Compound  Symmetry  System  observed  Functional  Result
magnesium nickel phosphide MgNi4P2  R-3m  -  -  PBEsol+DMFT  Sommerfeld coefficient γ 11.494 mJ/(mol K²)
rock-salt SnP  Fm-3m  -  -  r2SCAN  isotropically averaged linear thermal expansion coefficient (TEC) at 300 K 16.74 10⁻⁶/K; thermodynamic Grüneisen parameter γth at 300 K 2.201; isobaric heat capacity at 300 K 49.48 J/(mol K); entropy at 298.15 K 71.48 J/(mol K)
ZrNI  R-3m  -  -  r2SCAN+rVV10  Cv(50 K) 17.1 J/(mol K); Cv(100 K) 35.7 J/(mol K); Cv(200 K) 53.7 J/(mol K); Cv(298 K) 62.7 J/(mol K); Cv(600 K) 71.1 J/(mol K); Cv(1000 K) 73.5 J/(mol K)
tantalum vanadium carbide Ta2V2C3  C2/m  -  -  r2SCAN+DMFT at 600 K with a fixed double counting  DMFT magnetic-ion character of the band-edge states (lesser of the two edge values, 0 if there is no gap or a broad band defines it) 0.00 %; electronic heat capacity coefficient by DMFT 9.31 mJ/(mol K²)
calcium iron iridium germanide CaFeIrGe2  F222  ordered variant in F222  -  PBEsol+DMFT  Sommerfeld coefficient γ 26.820 mJ/(mol K²)
RhNi4 intermetallic  I4/mmm  biaxial ε∥ = +1%, (001) plane  -  PBEsol+DMFT  Sommerfeld coefficient γ 56.55 mJ/(mol K²)
Ba3Cu2AgO6  C2/m  -  -  PBEsol+DMFT  Sommerfeld coefficient γ 7.15 mJ/(mol K²)
SrCaPb intermetallic  Pnma  -  -  r2SCAN  lattice vibrational entropy at 50 K 26.4 J/(mol K); lattice vibrational entropy at 100 K 62.4 J/(mol K); lattice vibrational entropy at 200 K 108.9 J/(mol K); lattice vibrational entropy at 298 K 137.7 J/(mol K); lattice vibrational entropy at 600 K 189.3 J/(mol K); lattice vibrational entropy at 1000 K 227.4 J/(mol K)
Ca2MgAg3Zn4 intermetallic  P-4m2  -  -  r2SCAN  energy above the ground-state hull 70 meV/atom; cohesive energy 2.23 eV/atom; total density of states (TDOS) at EF 0.50 per eV per atom; band-structure Sommerfeld coefficient γ_band 11.7 mJ/(mol K²); theoretical density 5.60 g/cm³
nickel cobalt chromium sulfide NiCoCr4S8  F-43m  -  -  r2SCAN  lattice vibrational entropy at 50 K 17 J/(mol K); lattice vibrational entropy at 100 K 77 J/(mol K); lattice vibrational entropy at 200 K 221 J/(mol K); lattice vibrational entropy at 298 K 336 J/(mol K); lattice vibrational entropy at 600 K 564 J/(mol K); lattice vibrational entropy at 1000 K 738 J/(mol K)
MnPd2Te3  P21/m  -  -  r2SCAN+rVV10  energy above the ground-state hull 133 meV/atom; cohesive energy 3.62 eV/atom; total density of states (TDOS) at EF 0.57 per eV per atom; band-structure Sommerfeld coefficient γ_band 8.04 mJ/(mol K²); theoretical density 7.66 g/cm³; ΔEf with SOC -0.301 eV/atom
YSc2S4  Cmcm  -  -  r2SCAN  energy above the ground-state hull 19 meV/atom; cohesive energy 5.70 eV/atom; total density of states (TDOS) at EF 0.41 per eV per atom; band-structure Sommerfeld coefficient γ_band 6.72 mJ/(mol K²); theoretical density 3.59 g/cm³
Ga4CO4  Cmc2_1  -  -  r2SCAN  Cv(50 K) 24.3 J/(mol K); Cv(100 K) 68.4 J/(mol K); Cv(200 K) 127.8 J/(mol K); Cv(298 K) 163.8 J/(mol K); Cv(600 K) 204.3 J/(mol K); Cv(1000 K) 216.9 J/(mol K)
Sc2Cu2In  P42/mnm  -  -  r2SCAN  energy above the ground-state hull 0.0 meV/atom; cohesive energy 4.07 eV/atom; total density of states (TDOS) at EF 0.75 per eV per atom; band-structure Sommerfeld coefficient γ_band 8.85 mJ/(mol K²); theoretical density 6.18 g/cm³
LaHfGa intermetallic  P4/nmm  -  -  r2SCAN  energy above the ground-state hull 82 meV/atom; cohesive energy 4.78 eV/atom; total density of states (TDOS) at EF 0.82 per eV per atom; band-structure Sommerfeld coefficient γ_band 5.76 mJ/(mol K²); theoretical density 8.23 g/cm³; ΔEf with SOC -0.402 eV/atom
La4AgN2  Cmcm  -  -  r2SCAN  energy above the ground-state hull 94 meV/atom; cohesive energy 4.91 eV/atom; total density of states (TDOS) at EF 0.65 per eV per atom; band-structure Sommerfeld coefficient γ_band 10.71 mJ/(mol K²); theoretical density 6.79 g/cm³
BeS  R3m  -  BeS (cubic, F-43m): standard entropy = 34 J/(mol K)  r2SCAN  lattice vibrational entropy at 50 K 0.8 J/(mol K); lattice vibrational entropy at 100 K 4.8 J/(mol K); lattice vibrational entropy at 200 K 17.4 J/(mol K); lattice vibrational entropy at 298 K 30.0 J/(mol K); lattice vibrational entropy at 600 K 59.0 J/(mol K); lattice vibrational entropy at 1000 K 83.0 J/(mol K)
LaYPd5Ga2  P4/mmm  -  -  r2SCAN  energy above the ground-state hull 73 meV/atom; cohesive energy 4.62 eV/atom; total density of states (TDOS) at EF 0.53 per eV per atom; band-structure Sommerfeld coefficient γ_band 11.25 mJ/(mol K²); theoretical density 8.97 g/cm³
anti-CdI2-type Ag2F  -  -  Sommerfeld coefficient = 0.621 mJ/(mol K²)  PBEsol with the coupling to phonons  electronic heat capacity coefficient γel 1.08 mJ/(mol K²)
Th6Mg23 intermetallic  Fm-3m  -  -  r2SCAN  energy above the ground-state hull 0.0 meV/atom; cohesive energy 2.59 eV/atom; total density of states (TDOS) at EF 0.73 per eV per atom; band-structure Sommerfeld coefficient γ_band 49.6 mJ/(mol K²); theoretical density 4.44 g/cm³; ΔEf with SOC -0.013 eV/atom
PbCr3S5  C2/m  -  -  r2SCAN  energy above the ground-state hull 8 meV/atom; cohesive energy 4.06 eV/atom; total density of states (TDOS) at EF 0.23 per eV per atom; band-structure Sommerfeld coefficient γ_band 4.95 mJ/(mol K²); theoretical density 4.97 g/cm³; ΔEf with SOC -0.936 eV/atom
HoTl intermetallic  Pm-3m  -  -  r2SCAN  Cv(50 K) 34.8 J/(mol K); Cv(100 K) 45.2 J/(mol K); Cv(200 K) 48.6 J/(mol K); Cv(298 K) 49.4 J/(mol K); Cv(600 K) 49.8 J/(mol K); Cv(1000 K) 49.8 J/(mol K)
beryllium aluminum sulfide BeAl2S4  I-42m  -  -  r2SCAN  Cv(50 K) 18.9 J/(mol K); Cv(100 K) 58.1 J/(mol K); Cv(200 K) 114.1 J/(mol K); Cv(298 K) 140.7 J/(mol K); Cv(600 K) 164.5 J/(mol K); Cv(1000 K) 170.8 J/(mol K)
LaNiGa3 intermetallic  I4mm  -  -  PBEsol+DMFT  Sommerfeld coefficient γ 5.675 mJ/(mol K²)
HfS2  Fd-3m  -  -  r2SCAN  Cv(50 K) 17.4 J/(mol K); Cv(100 K) 38.1 J/(mol K); Cv(200 K) 60.6 J/(mol K); Cv(298 K) 67.8 J/(mol K); Cv(600 K) 72.9 J/(mol K); Cv(1000 K) 74.1 J/(mol K)
CoNi3Pt4  I4/mmm  -  -  PBEsol+DMFT  Sommerfeld coefficient γ 73.152 mJ/(mol K²)
RhMg intermetallic  R-3m  -  -  r2SCAN  isotropically averaged linear thermal expansion coefficient (TEC) at 300 K 11.58 10⁻⁶/K; thermodynamic Grüneisen parameter γth at 300 K 1.734; isobaric heat capacity at 300 K 47.00 J/(mol K); entropy at 298.15 K 59.44 J/(mol K)
scandium cobalt silicide Sc2Co3Si  P6_3/mmc  -  -  r2SCAN  energy above the ground-state hull 15 meV/atom; cohesive energy 5.00 eV/atom; total density of states (TDOS) at EF 0.68 per eV per atom; band-structure Sommerfeld coefficient γ_band 9.66 mJ/(mol K²); theoretical density 5.90 g/cm³
ScZrRu2 intermetallic  Fm-3m  -  -  PBEsol+DMFT  Sommerfeld coefficient γ 4.016 mJ/(mol K²)
In2Sn5  Immm  -  -  r2SCAN  energy above the ground-state hull 153 meV/atom; cohesive energy 2.86 eV/atom; total density of states (TDOS) at EF 0.48 per eV per atom; band-structure Sommerfeld coefficient γ_band 7.91 mJ/(mol K²); theoretical density 7.07 g/cm³; ΔEf with SOC 0.156 eV/atom
Fe6AlGe2  P-62m  -  -  PBEsol+DMFT  Sommerfeld coefficient γ 199.08 mJ/(mol K²)
NaIn3As2Se2  P-4m2  -  -  r2SCAN+rVV10, harmonic, at constant volume  harmonic phonon specific heat Cph at 298 K using the r2SCAN functional 190.4 J/(mol K)